Calculated properties

formula & space group & measured & functional & result \\
\hline
Cu2CaO2 & I41/amd, tetragonal & - & HSE06 hybrid DFT & calculated least direct gap 2.75 eV; calculated band gap with spin-orbit coupling 2.73 eV \\
V2RbBr6 & C2/m, monoclinic & - & HSE06 hybrid DFT & calculated least direct gap 1.14 eV \\
ZnSrBaO3 & Cmcm, orthorhombic & - & HSE06 hybrid DFT & calculated least direct gap 3.81 eV; calculated band gap with spin-orbit coupling 3.81 eV \\
Zn3N2 & Ia-3 & Zn3N2 (cubic anti-bixbyite, Ia-3): optical gap = 1.32 eV (film, optical transmittance and reflectance) & HSE06 hybrid DFT & calculated least direct gap 0.96 eV \\
RbKTeO4 & Ama2 & - & HSE06 hybrid DFT & calculated least direct gap 4.71 eV; calculated band gap with spin-orbit coupling 4.70 eV; calculated least direct gap with spin-orbit coupling 4.72 eV \\
AlYSe3 & Pm, monoclinic & - & HSE06 hybrid DFT & calculated least direct gap 2.41 eV; calculated band gap with spin-orbit coupling 2.31 eV \\
(N3S4)(NO3) & P21/c & - & rev-vdW-DF2 & calculated least direct gap 1.52 eV \\
Ti3Ba4O10 & Cmce, orthorhombic & - & HSE06 hybrid DFT & calculated least direct gap 4.18 eV \\
Ag2MgO4 & I41/amd & - & HSE06 hybrid DFT & calculated least direct gap 2.56 eV \\
pentahydroborite (CaB2O(OH)6·2H2O) & - & - & r2SCAN+rVV10 & calculated least direct gap 5.95 eV \\
Ti2I2BrCl & Pmn21, orthorhombic & - & HSE06 hybrid DFT & calculated least direct gap 2.64 eV; calculated band gap with spin-orbit coupling 2.56 eV \\
AlAsS4 & P-42c, tetragonal & - & HSE06 hybrid DFT & calculated least direct gap 3.17 eV; calculated band gap with spin-orbit coupling 3.08 eV \\